First-principles data

When Pb2HgSnTe4 [P4mm] is calculated with PBEsol, the volume is 31.2 Å3/atom. When ScAuZnIn [F-43m] is calculated with PBEsol, the volume is 18.1 Å3/atom. When RbCuCdO2 [P2/c] is calculated with r2SCAN, the volume is 18.4 Å3/atom. When Sr8Zr2Ta19Fe14Co7Sn5Sb16S8 [Imm2] is calculated with r2SCAN, the volume is 19.3 Å3/atom. When ordered Si0.125Ge0.875 [P-4m2] is calculated with PBEsol, the volume is 22.4 Å3/atom. We ran r2SCAN+U on Ba3Ni2O5 [Immm] and found that its volume is 15.7 Å3/atom. We ran PBEsol on Ni2AlSi2 [P-3m1] and found that its volume is 12.5 Å3/atom. When Ta2MoSi6 [C222] is calculated with r2SCAN, the volume is 14.1 Å3/atom. We ran r2SCAN+D4 on (C2H5ON)(As4O6) [P-1] and found that its volume is 13.9 Å3/atom. When Y2Rh5P2 [P4/mmm] is calculated with PET-OMat-S (machine-learned potential), the volume is 16.3 Å3/atom. We ran r2SCAN+rVV10 on C11H12Cl2 [P-1] and found that its volume is 9.8 Å3/atom. We ran r2SCAN on Mg3Ge6P8 [P4_332] and found that its volume is 22.2 Å3/atom. We ran PBEsol on TaSi3Ge4 [Pm] and found that its volume is 22.5 Å3/atom. When Fr2AuAsCl6 [Fm-3m] is calculated with r2SCAN+rVV10, the volume is 28.0 Å3/atom. We ran PBEsol on Fe5CoPt6 [Immm] and found that its volume is 13.4 Å3/atom. When La2WO6 [Pmn21] is calculated with HSE06, the volume is 15.0 Å3/atom. Measurements on it find a volume of 15.04 Å³/atom (298 K, diffraction).